Simulation summary

PBEsol run on Ca3BN3 (P4/mmm), -2.4% biaxial strain in the (001) plane finished: volume = 13.8 Å³/atom; vs measured: unstrained Ca3BN3 (P4/mmm): volume = 14.78 Å³/atom (diffraction)
PBEsol run on NaCl-type SnAs, under uniaxial strain of -1% in the [001] direction finished: volume = 23.1 Å³/atom
r2SCAN+D4 run on Ir3Se2Br5 (No. 143) finished: volume = 24.5 Å³/atom
r2SCAN run on V7Al3 (No. 87) finished: volume = 14.3 Å³/atom
PBE+D4 run on GaS (No. 194), starting from the wurtzite structure finished: volume = 21.2 Å³/atom
r2SCAN+U run on CoAsO4 (P312) finished: volume = 9.7 Å³/atom
PBEsol run on CaCN2 (No. 166) finished: volume = 14.2 Å³/atom; vs measured: volume = 14.54 Å³/atom (diffraction)
PBEsol run on wurtzite MgSe (No. 186) finished: volume = 26.1 Å³/atom